| crystal | symmetry | case | observed | method | remark | result |
|---|---|---|---|---|---|---|
| hexagonal CuNbS2 | No. 186 | - | - | hybrid DFT (HSE06) | - | cell volume per atom 16.3 Å³ per atom |
| cubic TcIr7 | No. 225 | - | - | isotropic Eliashberg theory in PBEsol | - | isotropic Eliashberg Tc 0.8 K |
| NaLi5Sb2 | P3m1 | - | - | BLYP+D3(BJ) | - | cell volume per atom 18.6 Å³ per atom |
| W2Ni3Si | R-3m | - | - | DFT (r2SCAN) | - | largest local moment 0.40 Bohr magnetons; magnetic polarization J 0.21 T; modulus of the electron spin polarization P(EF) 6 %; E(lowest non-FM order) − E(FM) 5 meV per magnetic atom |
| trigonal TiVSe2 | No. 164 | - | - | DFT (r2SCAN) | - | largest local moment 2.35 Bohr magnetons; magnetic polarization J 0.00 T; modulus of the electron spin polarization P(EF) 0.0 %; E(lowest non-FM order) − E(FM) -123.1 meV per magnetic atom |
| ZrTe2 | P-3m1 | sheet, 5 layers | - | PBE+D3(BJ) | - | cleavage energy 0.62 J m⁻² |
| N-doped ZnTe (10^19.4 cm⁻³) grown at 300 °C with an anion share of 0.31 | - | - | - | Our DFT code (r2SCAN) | in holes, at the solubility limit | base-10 logarithm of the doping limit per cm³ 14.76 |
| 2H-gallium(II) sulfide | - | - | volume = 21.57 Å³/atom (diffraction) | vdW-DF-cx | - | cell volume per atom 21.6 Å³ per atom |
| monoclinic Cd2HgCl6 | No. 12 | ultrathin sheet, 1 layer | - | PBE+D3(BJ) | - | cleavage energy 0.19 J m⁻² |
| GaSe grown in a hydrogen ambient (10^−2.5 bar, 900 °C, anion share 0.9) with Cd at a doping level of 10^17 cm⁻³ | - | - | - | VASP (PBEsol with hybrid band edges) | - | log₁₀ of the free-hole density nh in cm⁻³ 15.64; log₁₀(compensating charge density/cm⁻³) 16.83; supersaturation Δμ -0.442 eV |
| ferroelectric lithium tantalate | No. 161 | - | band gap = 4.7 eV | HSE06@PBE | - | calculated band gap 5.66 eV |
| tetragonal NaBa2CuO3 | No. 123 | - | - | DFT (r2SCAN) | - | proportion of oxygen p states at the valence band edge 53 %; Cu d-orbital contribution to the top of the valence band 43 % |
| matlockite-type barium hydride bromide | - | - | - | hybrid DFT (HSE06) | - | calculated direct band gap 4.10 eV |
| orthorhombic TlAgSe | No. 64 | - | - | DFT (r2SCAN) | - | high-frequency dielectric constant ε∞ 12.78 |
| triclinic TeOBr2Cl2 | No. 1 | - | - | hybrid DFT (HSE06) | - | calculated band gap 2.69 eV |
| zinc-blende aluminum phosphide | - | - | - | revPBE+D3 | - | me* 0.33 m_0 |
| triclinic AgZrCl7 | No. 2 | - | - | r2SCAN+rVV10 | - | cell volume per atom 26.4 Å³ per atom |
| hexagonal Nd5Sb3 | No. 193 | - | - | r2SCAN+rVV10 | - | calculated density 7.44 g/cc; energy relative to competing phases -20 meV/atom; total density of states (TDOS) at EF 0.84 per eV per atom |
| tetragonal Cu2CN2 | No. 139 | -1.5% biaxial strain in the (100) plane | - | DFT-PBEsol | - | static dielectric constant ε0 16.0 |
| trigonal TiSiC2 | No. 156 | - | - | DFT-PBEsol | - | bulk modulus 180 GPa |
| LiAg2SI | Fmm2 | - | - | r2SCAN+rVV10 | - | calculated density 5.58 g/cc; energy relative to competing phases 52 meV/atom; energy of cohesion 3.06 eV atom⁻¹ |
| CsNaAs2O6 | C2 | - | - | DFT (r2SCAN) | - | magnetization M 0.00 μB per atom |
| orthorhombic KPaO3 | No. 62 | - | - | r2SCAN+rVV10 | - | magnetization M 0.00 μB per atom |
| tetragonal Y2ON | No. 141 | - | - | linear response in PBEsol | - | λ 0.38 |